Computed values

PtCu [P4/mmm], at 6 GPa; MEAM (force field); lowest zone-center optical phonon frequency (negative if imaginary) 164.1 cm⁻¹
RhPS [P2_13]; r2SCAN; static ε_r 18.3
CsTi2Cl7 [I41/amd]; r2SCAN+U+rVV10; density 3.07 g/cc; decomposition energy (negative if stable) 28 meV/atom
MgSiO3 (magnesium metasilicate) [Cm], +1.5% (100) biaxial strain; HSE06@PBE; calculated direct band gap 3.740 eV; vs expt.: unstrained MgSiO3 (enstatite, Pbca): band gap 8.8 eV (300 K, normal-incidence specular reflectance)
α-germanium telluride [R3m]; PET-OMat-S (machine-learned potential); formation enthalpy -0.10 eV/atom; vs expt.: formation enthalpy -33.5 kJ/mol
molybdenum trioxide-II; r2SCAN+rVV10; magnetic moment 0.00 μB/atom
K2CoO3 (potassium cobalt oxide) [C2/m]; r2SCAN+rVV10; density 2.98 g/cc; decomposition energy (negative if stable) 35 meV/atom; E_coh per atom 4.06 eV/atom
Rb2Cu2TiS4 (rubidium copper titanium sulfide) [P4_2/mcm]; HSE06; calculated band-gap energy 2.63 eV; vs expt.: band gap 2.19 eV (optical absorption)